Calculations on In3BP4 (P-43m) with PET-OMAD-S (machine-learned potential) yield an average linear thermal expansion coefficient at 300 K of 5.177 ppm/°C, a Grüneisen parameter at 300 K of 0.743, an isobaric heat capacity C_p at T = 300 K of 172.32 J/(mol K) and an absolute entropy at 298.15 K of 219.44 J/(mol K).
With GGA-PBEsol, we obtain for Li (Im-3m) (at 2 GPa) an average linear thermal expansion coefficient at 300 K of 26.41 ppm/°C, a Grüneisen parameter at 300 K of 0.761, an isobaric heat capacity C_p at T = 300 K of 22.74 J/(mol K) and an absolute entropy at 298.15 K of 25.49 J/(mol K). Experimentally, Li (Im-3m) at ambient pressure has a linear thermal expansion coefficient of 46 10⁻⁶/K (298 K, CRC Handbook value) and a Grüneisen parameter of 0.9 (298 K). Experimentally, Li (Na type (bcc), Im-3m) at ambient pressure has a standard entropy of 29.1 J/(mol K) (298 K). Experimentally, Li (bcc, Im-3m) at ambient pressure has a heat capacity of 24.8 J/(mol K) (298 K).
Calculations on aluminium (Al) (No. 225) with PET-OMAD-S (machine-learned potential) yield an average linear thermal expansion coefficient at 300 K of 17.59 ppm/°C, a Grüneisen parameter at 300 K of 1.842, an isobaric heat capacity C_p at T = 300 K of 23.43 J/(mol K) and an absolute entropy at 298.15 K of 26.49 J/(mol K). As measured, Al (Fm-3m) has a linear thermal expansion coefficient of 23.6 10⁻⁶/K (fcc), a Grüneisen parameter of 2.17 (293 K, from expansion), a heat capacity of 24.3 J/(mol K) (fcc, 298 K) and a standard entropy of 28.3 J/(mol K) (298.15 K, evaluated compilation).
Calculations on Ga3BP4 (P-43m) with PET-OMAD-S (machine-learned potential) yield an average linear thermal expansion coefficient at 300 K of 4.204 ppm/°C, a Grüneisen parameter at 300 K of 0.619, an isobaric heat capacity C_p at T = 300 K of 166.24 J/(mol K) and an absolute entropy at 298.15 K of 186.32 J/(mol K).
With GGA-PBE, we obtain for elemental rubidium (Rb) (No. 229) (remark: doubtful) an average linear thermal expansion coefficient at 300 K of 73.20 ppm/°C, a Grüneisen parameter at 300 K of 1.308, an isobaric heat capacity C_p at T = 300 K of 27.74 J/(mol K) and an absolute entropy at 298.15 K of 75.62 J/(mol K). In the lab, Rb (Im-3m) shows a linear thermal expansion coefficient of 90 10⁻⁶/K (body-centered cubic), a Grüneisen parameter of 1.1 (bcc, 293 K), a heat capacity of 29.7 J/(mol K) (293 K, labelled c_v in source) and a standard entropy of 76.8 J/(mol K) (298.15 K, evaluated compilation).
Calculations on SrCa (P4/mmm) with GGA-PBEsol yield an average linear thermal expansion coefficient at 300 K of 21.16 ppm/°C, a Grüneisen parameter at 300 K of 1.021, an isobaric heat capacity C_p at T = 300 K of 51.78 J/(mol K) and an absolute entropy at 298.15 K of 96.90 J/(mol K).
Calculations on SrCa3S4 (No. 221) with GGA-PBEsol yield an average linear thermal expansion coefficient at 300 K of 13.74 ppm/°C, a Grüneisen parameter at 300 K of 1.492, an isobaric heat capacity C_p at T = 300 K of 189.20 J/(mol K) and an absolute entropy at 298.15 K of 238.32 J/(mol K).
Calculations on rock-salt CaTe (Fm-3m) with GGA-PBEsol yield an average linear thermal expansion coefficient at 300 K of 15.52 ppm/°C, a Grüneisen parameter at 300 K of 1.475, an isobaric heat capacity C_p at T = 300 K of 49.22 J/(mol K) and an absolute entropy at 298.15 K of 80.98 J/(mol K). Experimentally, CaTe (Fm-3m) has a standard entropy of 80.8 J/(mol K) (B1, 298.15 K).